First-principles data

| Crystal | Space group | System | experiment | Method | Remark | Result |
|---|---|---|---|---|---|---|
| C₁₆H₁₆N₂O₁₀Zn | P1 | - | volume = 9.56 Å³/atom (293 K, diffraction) | r2SCAN+rVV10 | - | average volume per atom 9 A^3/atom |
| Ga₅Rh₃Sr₂ | Ibam | - | - | r2SCAN | - | computed E_gap 0.0 eV |
| NaRuF6 | R-3 | +0.5% biaxial strain in the (0001) plane | - | PBEsol | doubtful: it relaxed to a cell whose proportions differ from the given one's by over 8% | maximum spin magnetic moment on a single atom 1.722 μ_B; strain-induced change in total energy 0.013 meV per atom; average in-plane stress (tensile positive) 0.044 GPa |
| Li2MgGeO4 | Pmn21 | - | - | r2SCAN | - | upper limit of the phonon spectrum 829 cm⁻¹; maximum ωLO(Γ) 829 cm⁻¹; average phonon wavenumber 425 cm⁻¹; ΘD from the first moment of the phonon DOS 816 K; widest phononic band gap 77 cm⁻¹; E_ZPE 79.1 meV per atom |
| Bi₂CoO₆Rh | P2₁/c | - | - | r2SCAN+U | - | orbital-resolved DOS at EF for Bi 6s (eV⁻¹ per Bi atom) 0.064; orbital-resolved DOS at EF for Bi 6p (eV⁻¹ per Bi atom) 0.042; orbital-resolved DOS at EF for Co 3d (eV⁻¹ per Co atom) 0.089; orbital-resolved DOS at EF for Rh 4d (eV⁻¹ per Rh atom) 0.96; orbital-resolved DOS at EF for O 2p (eV⁻¹ per O atom) 0.20 |
| BaFeN₂ | Cmce | (130) surface plane, terminated by Ba over N, Fe, N and Ba, from the bulk band edges | - | HSE06 | The ionisation energy lies outside the usual range, so it may be wrong | surface IP 2.1 eV |
| Al₂Pd₃Y₃ | P6₃/mcm | - | - | r2SCAN | - | resistivity–mean free path product along the worst axis 29.3 ×10⁻¹⁶ Ω m² |
| CuNiO₂ | P6₃/mmc | - | - | r2SCAN+U | - | average volume per atom 11 A^3/atom |
| AlInS₂ | C2/c | holes | - | r2SCAN + spin-orbit coupling | The undoped crystal's own electrons and holes change the coefficient by 10 μV/K or more up to 10¹⁸ per cm³ at 600 K and up to 10¹⁹ at 900 K, and the second set's often at heavier doping and lower temperature too. Those values hang on the gap, and on giving electrons and holes the same relaxation time. r2SCAN usually makes a gap too narrow. HSE06 gives these bands a gap of 0.92 eV | maximum power factor per unit relaxation time (PF/τ) at 300 K 29 ×10¹⁰ W/(m K² s); maximum power factor per unit relaxation time (PF/τ) at 600 K 60 ×10¹⁰ W/(m K² s); maximum power factor per unit relaxation time (PF/τ) at 900 K 80 ×10¹⁰ W/(m K² s) |
| As₄MgMn₃Ru₃ | P6̄m2 | - | - | r2SCAN + spin-orbit coupling | - | magnetocrystalline anisotropy constant 0.75 MJ/m³; magnetic anisotropy energy (MAE) 0.26 meV per magnetic atom; μ₀H_a 2.9 T; magnetic hardness parameter κ 1.47; theoretical (BH)_max 87 kJ/m³; spin contribution to the magnetization 0.66 T |
| La8Ru3Rh2 | C2/m | - | - | r2SCAN | - | N(EF) 0.33 per eV per atom |
| Hf2Pt2Se7Te | P3m1 | - | - | HSE06 | - | computed direct band gap 1.250 eV |